In4Sb3As [P-43m] by r²SCAN+rVV10 (remark: may be too low, without LO-TO splitting) → highest phonon frequency 206 cm-1
orthorhombic Zr<sub>3</sub>Cu<sub>4</sub>Si<sub>4</sub> [Immm, #71] by DFT-r2SCAN → highest phonon frequency 402 cm-1, mean phonon frequency 219 cm-1, Debye temperature of the mean phonon frequency 421 K, widest phonon gap 29 cm-1, zero point energy 40.8 meV/atom, isochoric specific heat at 298 K 0.385 J/(g K)
cubic Ag<sub>2</sub>As<sub>2</sub>O<sub>7</sub> [Fd-3m, #227] by DFT-r2SCAN (remark: may be too low, without LO-TO splitting) → highest phonon frequency 802 cm-1
monoclinic Ba<sub>2</sub>AgAlS<sub>4</sub> [P2<sub>1</sub>/c, #14] by r²SCAN+rVV10 → highest phonon frequency 489 cm-1, highest longitudinal phonon frequency at gamma 489 cm-1, mean phonon frequency 181 cm-1, Debye temperature of the mean phonon frequency 347 K, widest phonon gap 61 cm-1, zero point energy 33.7 meV/atom
Ag2ScAlSe4 [Pmn21] by r²SCAN+rVV10 → highest phonon frequency 382 cm-1, highest longitudinal phonon frequency at gamma 381 cm-1, mean phonon frequency 155 cm-1, Debye temperature of the mean phonon frequency 298 K, widest phonon gap 49 cm-1, zero point energy 28.9 meV/atom
RuO(PO4) [C2/c] by DFT-r2SCAN → highest phonon frequency 1149 cm-1, highest longitudinal phonon frequency at gamma 1140 cm-1, mean phonon frequency 485 cm-1, Debye temperature of the mean phonon frequency 931 K, widest phonon gap 86 cm-1, zero point energy 90.2 meV/atom
tetragonal KMgBi [P4/nmm, #129] by r²SCAN+rVV10 → highest phonon frequency 261 cm-1, highest longitudinal phonon frequency at gamma 256 cm-1, mean phonon frequency 124 cm-1, Debye temperature of the mean phonon frequency 238 K, widest phonon gap 43 cm-1, zero point energy 23.1 meV/atom; vs measured: Debye temperature = 212 K (single crystal, calorimetric, T^3 term of heat capacity)
monoclinic CaSn<sub>2</sub>F<sub>6</sub> [C2/c, #15] by DFT-r2SCAN → highest phonon frequency 486 cm-1, highest longitudinal phonon frequency at gamma 486 cm-1, mean phonon frequency 221 cm-1, Debye temperature of the mean phonon frequency 425 K, widest phonon gap 0 cm-1, zero point energy 41.2 meV/atom
hexagonal FePt<sub>3</sub>O<sub>8</sub> [P6<sub>3</sub>mc, #186] by DFT-r2SCAN (remark: may be too low, without LO-TO splitting) → highest phonon frequency 633 cm-1
NH4FeBr3 [P1] by r²SCAN+U+rVV10 → highest phonon frequency 3452 cm-1, highest longitudinal phonon frequency at gamma 3452 cm-1, mean phonon frequency 862 cm-1, Debye temperature of the mean phonon frequency 1654 K, widest phonon gap 1503 cm-1, zero point energy 160.3 meV/atom
triclinic BaAlCr<sub>2</sub>O<sub>8</sub> [P1, #1] by r²SCAN+U (remark: has imaginary modes; may be too low, without LO-TO splitting) → highest phonon frequency 1029 cm-1
trigonal magnesium fluorosulfate [P-3, #147] by r²SCAN+rVV10 → highest phonon frequency 1371 cm-1, highest longitudinal phonon frequency at gamma 1371 cm-1, mean phonon frequency 514 cm-1, Debye temperature of the mean phonon frequency 986 K, widest phonon gap 246 cm-1, zero point energy 95.6 meV/atom
cubic MgS<sub>2</sub> [Pa-3, #205] by DFT-r2SCAN → highest phonon frequency 499 cm-1, mean phonon frequency 251 cm-1, Debye temperature of the mean phonon frequency 481 K, widest phonon gap 135 cm-1, zero point energy 46.6 meV/atom, isochoric specific heat at 298 K 0.740 J/(g K)
HgCdAsBr [Pmma] by r²SCAN+rVV10 → highest phonon frequency 253 cm-1, highest longitudinal phonon frequency at gamma 253 cm-1
monoclinic dilithium tartrate [Cc, #9] by r²SCAN+rVV10 → highest phonon frequency 3181 cm-1, highest longitudinal phonon frequency at gamma 3180 cm-1, mean phonon frequency 906 cm-1, Debye temperature of the mean phonon frequency 1738 K, widest phonon gap 1335 cm-1, zero point energy 168.5 meV/atom
scacchite (MnCl2) [R-3m] by r²SCAN+U+rVV10 → highest phonon frequency 293 cm-1, highest longitudinal phonon frequency at gamma 283 cm-1, mean phonon frequency 168 cm-1, Debye temperature of the mean phonon frequency 323 K, widest phonon gap 0 cm-1, zero point energy 31.3 meV/atom; vs measured: Debye temperature = 327 K (calorimetric, from heat capacity using layer-lattice formula)
monoclinic Y<sub>2</sub>W<sub>2</sub>O<sub>7</sub> [C2/m, #12] by r²SCAN+U → highest phonon frequency 790 cm-1, mean phonon frequency 341 cm-1, Debye temperature of the mean phonon frequency 654 K, widest phonon gap 21 cm-1, zero point energy 63.4 meV/atom, isochoric specific heat at 298 K 0.325 J/(g K)
triclinic Fe<sub>11</sub>O<sub>12</sub> [P-1, #2] by r²SCAN+U → highest phonon frequency 578 cm-1, highest longitudinal phonon frequency at gamma 570 cm-1, mean phonon frequency 300 cm-1, Debye temperature of the mean phonon frequency 576 K, widest phonon gap 0 cm-1, zero point energy 55.8 meV/atom
cubic ordered Ba<sub>0.25</sub>Sr<sub>0.75</sub>F<sub>2</sub> [Pm-3m, #221] by DFT-r2SCAN → highest phonon frequency 375 cm-1, highest longitudinal phonon frequency at gamma 375 cm-1, mean phonon frequency 206 cm-1, Debye temperature of the mean phonon frequency 395 K, widest phonon gap 12 cm-1, zero point energy 38.3 meV/atom
Dy3CuSiS7 [P63] by DFT-r2SCAN → highest phonon frequency 574 cm-1, highest longitudinal phonon frequency at gamma 574 cm-1, mean phonon frequency 221 cm-1, Debye temperature of the mean phonon frequency 425 K, widest phonon gap 95 cm-1, zero point energy 41.2 meV/atom
monoclinic NiGa<sub>2</sub>TeO<sub>6</sub> [C2/c, #15] by r²SCAN+U → highest phonon frequency 782 cm-1, mean phonon frequency 360 cm-1, Debye temperature of the mean phonon frequency 690 K, widest phonon gap 30 cm-1, zero point energy 66.9 meV/atom, isochoric specific heat at 298 K 0.451 J/(g K)
monoclinic FePO<sub>4</sub>·H<sub>2</sub>O [C2/c, #15] by r²SCAN+U → highest phonon frequency 2978 cm-1, highest longitudinal phonon frequency at gamma 2974 cm-1, mean phonon frequency 741 cm-1, Debye temperature of the mean phonon frequency 1421 K, widest phonon gap 1256 cm-1, zero point energy 137.8 meV/atom
orthorhombic Ca<sub>2</sub>ZnAs<sub>2</sub> [Cmc2<sub>1</sub>, #36] by DFT-r2SCAN → highest phonon frequency 263 cm-1, highest longitudinal phonon frequency at gamma 263 cm-1, mean phonon frequency 155 cm-1, Debye temperature of the mean phonon frequency 297 K, widest phonon gap 0 cm-1, zero point energy 28.8 meV/atom
monoclinic SrCF [C2/m, #12] by DFT-r2SCAN → highest phonon frequency 1933 cm-1, mean phonon frequency 301 cm-1, Debye temperature of the mean phonon frequency 578 K, widest phonon gap 1556 cm-1, zero point energy 56.0 meV/atom, isochoric specific heat at 298 K 0.544 J/(g K)
MgO2 [Pa-3] by DFT-r2SCAN → highest phonon frequency 909 cm-1, mean phonon frequency 425 cm-1, Debye temperature of the mean phonon frequency 815 K, widest phonon gap 304 cm-1, zero point energy 79.0 meV/atom, isochoric specific heat at 298 K 0.946 J/(g K)
hexagonal La<sub>3</sub>NiPd<sub>2</sub>Sn<sub>3</sub> [P-62m, #189] by DFT-r2SCAN → highest phonon frequency 189 cm-1, mean phonon frequency 107 cm-1, Debye temperature of the mean phonon frequency 206 K, widest phonon gap 19 cm-1, zero point energy 20.0 meV/atom, isochoric specific heat at 298 K 0.210 J/(g K)
CaMgVO4F [C2/c] by DFT-r2SCAN → highest phonon frequency 941 cm-1, highest longitudinal phonon frequency at gamma 941 cm-1, mean phonon frequency 378 cm-1, Debye temperature of the mean phonon frequency 725 K, widest phonon gap 188 cm-1, zero point energy 70.2 meV/atom
monoclinic strontium selenate [P2<sub>1</sub>/c, #14] by DFT-r2SCAN → highest phonon frequency 950 cm-1, highest longitudinal phonon frequency at gamma 950 cm-1, mean phonon frequency 371 cm-1, Debye temperature of the mean phonon frequency 711 K, widest phonon gap 350 cm-1, zero point energy 68.9 meV/atom
Ti3B4 [Immm] by DFT-r2SCAN → highest phonon frequency 841 cm-1, mean phonon frequency 481 cm-1, Debye temperature of the mean phonon frequency 923 K, widest phonon gap 93 cm-1, zero point energy 89.5 meV/atom, isochoric specific heat at 298 K 0.607 J/(g K)
monoclinic KHC<sub>3</sub>O<sub>2</sub> [P2<sub>1</sub>/c, #14] by DFT-r2SCAN → highest phonon frequency 3121 cm-1, mean phonon frequency 761 cm-1, Debye temperature of the mean phonon frequency 1461 K, widest phonon gap 1471 cm-1, zero point energy 141.6 meV/atom, isochoric specific heat at 298 K 0.866 J/(g K)
orthorhombic Mg<sub>3</sub>Se<sub>2</sub>S [Immm, #71] by DFT-r2SCAN → highest phonon frequency 355 cm-1, highest longitudinal phonon frequency at gamma 355 cm-1, mean phonon frequency 185 cm-1, Debye temperature of the mean phonon frequency 355 K, widest phonon gap 0 cm-1, zero point energy 34.4 meV/atom
monoclinic Cu<sub>3</sub>(SeO<sub>3</sub>)<sub>2</sub>Br<sub>2</sub> [C2/m, #12] by r²SCAN+rVV10 → highest phonon frequency 839 cm-1, mean phonon frequency 305 cm-1, Debye temperature of the mean phonon frequency 586 K, widest phonon gap 59 cm-1, zero point energy 56.8 meV/atom, isochoric specific heat at 298 K 0.431 J/(g K)